Computed values

4H-silicon carbide, Ti_Si-P_Si complex by r2SCAN => donor level (+/0) above E_v 2.20 eV
MnTe [F-43m] by r2SCAN+rVV10 with the gap of HSE06, with independent particles => imaginary refractive index k of the film at 193 nm 1.40, optical constant n of the film at a wavelength of 193 nm 2.42
ZrFeAl4 [No. 67] by r2SCAN => cell volume per atom 15.6 Å³/atom
YHfCu [No. 139] by r2SCAN => λ at the reflectance dip 400 nm, R at the reflectance dip 40 %
Hf2CrAuC [No. 123], pressurized to 4 GPa by r2SCAN => electronic density of states near the Fermi level (within about 0.2 eV) 0.558 states/eV per atom
Tl2Hg3Se4 [C2/c], on the r2SCAN+rVV10 structure by r2SCAN+rVV10 with independent particles and HSE06's gap, where absorption reaches 1 per μm (remark: by direct transitions alone, 0.38 eV above the indirect gap) => theoretical E_g^opt 2.15 eV [experiment: optical gap = 1.57 eV (at an unstated temperature)]
BBO (BaB2O4) [No. 60] by r2SCAN => ε_s 6.7 [experiment: BaB2O4 (β, R3c): static permittivity = 8.1 (along c, constant stress)]
AcNiF6 [No. 12] by r2SCAN+U => cell volume per atom 12.6 Å³/atom
K3SrCe2S6 [C2/m] by r2SCAN+rVV10 => shear modulus 25.2 GPa, Young's modulus E 62.9 GPa, Poisson's ratio (μ) 0.25, theoretical density 3.38 g/cm^3, incompressibility K 41.2 GPa, universal anisotropy index A^U 0.51
orthorhombic perovskite silver niobate [No. 57] by r2SCAN => formation energy relative to the convex hull 15 meV/atom, cohesive energy 5.64 eV atom⁻¹, theoretical density 6.75 g/cm^3 [experiment: AgNbO3 (phase not stated): density = 6.8 g/cm³ (theoretical (X-ray) density)]
Sr5CaZn4 [No. 123] by r2SCAN => real permittivity ε′ at 633 nm -7.8, imaginary dielectric function ε_2(633 nm) 8.1
Ir4Si5 [No. 11] by HSE06 with spin–orbit coupling => thermopower S (undoped, T = 300 K) -2 μV/K, thermopower S (undoped, T = 600 K) -3 μV/K, thermopower S (undoped, T = 900 K) -3 μV/K
cubic Ir (111) on trigonal SrMg2Bi2 (0001) by r2SCAN+rVV10 => d_min (film–substrate) 2.66 angstrom, dipole potential step across the interface 2.53 eV
CaIr2GaSi [No. 129] by r2SCAN => theoretical E_g 0.00 eV
CaNi3Zn2 [Cmmm] by r2SCAN => theoretical density 6.61 g/cm^3, decomposition energy ΔE_d (compound minus competing phases) -16 meV/atom, cohesive energy 3.42 eV atom⁻¹, N(E_F) 0.41 per eV per atom
C8H24Ge2InP [No. 2] by r2SCAN+rVV10 => m_e* (DOS) 0.51 mₑ, effective density of states at the conduction band edge at 300 K 9.2e+18 cm⁻³, energy difference between the first and second conduction bands 0.29 eV, valence-band hole effective mass 17 mₑ, m_dh* 9.6 mₑ, effective density of states in the valence band at 300 K 7.4e+20 cm⁻³
Sr2RhZn2 [C2/m] by r2SCAN (remark: metallic, and in good metals electrons carry most of the heat) => bulk/shear modulus ratio 2.22, longitudinal wave speed c_L 3.43 km s⁻¹, shear wave velocity 1.82 km s⁻¹, average sound speed v_avg 2.03 km s⁻¹, Debye temp. 205 K, minimal lattice thermal conductivity (k_min) 0.45 W/m·K
ScPt6Zn [No. 123], (111) facet by r2SCAN => vacuum work function 4.60 eV
Ba6RhPt2Au [R3] by r2SCAN => elastic tensor component C15 1.5 GPa
Ca2YAu2 [P4/mbm] by r2SCAN => cell volume per atom 26.4 Å³/atom
rutile GeO2 [P42/mnm], N on O's site next to a vacancy of O by r2SCAN => E_b (N_O× + V_O•• → (N_O-V_O)••, positive if bound) 0.46 eV, E_b (N_O′ + V_O•• → (N_O-V_O)•, positive if bound) 1.43 eV, E_b (N_O′ + V_O× → (N_O-V_O)′, positive if bound) 0.39 eV
Nb3Ga/4H-SiC (0001) interface by r2SCAN => energy per unit interface area 1.43 J/m^2
PdSiTe2 [I-42d], (312) surface by r2SCAN+rVV10 (remark: perhaps lowered by a distortion) => surface energy per unit area 0.30 J/m^2
Be5Te3Se2 [No. 119], Co_Be, site 4e, (x, y, z) = (0, 0, 0.2), μ limit with the lowest defect E_form by r2SCAN with HSE06 band edges (remark: further charges may be stable) => defect formation energy ΔH_D,q (q = +2, E_F = E_V) 1.34 eV, defect formation energy ΔH_D,q (q = +1, E_F = E_V) 0.70 eV, defect formation energy ΔH_D,q (q = 0, E_F = E_V) 0.51 eV, defect formation energy ΔH_D,q (q = -1, E_F = E_V) 2.29 eV, defect formation energy ΔH_D,q (q = -2, E_F = E_V) 5.70 eV